Calculated properties

r2SCAN gives RuMg2NaH7 [P6_3/mmc] a distance to the convex hull of 4 meV atom⁻¹, a cohesive energy of 2.86 eV/atom and a volumetric mass density of 2.75 g/cm³.

r2SCAN+rVV10 predicts that zinc-blende HgSe [F-43m] has an atomic volume of 29.0 Å³ per atom. Experiment gives it a volume of 28.15 Å³/atom (diffraction).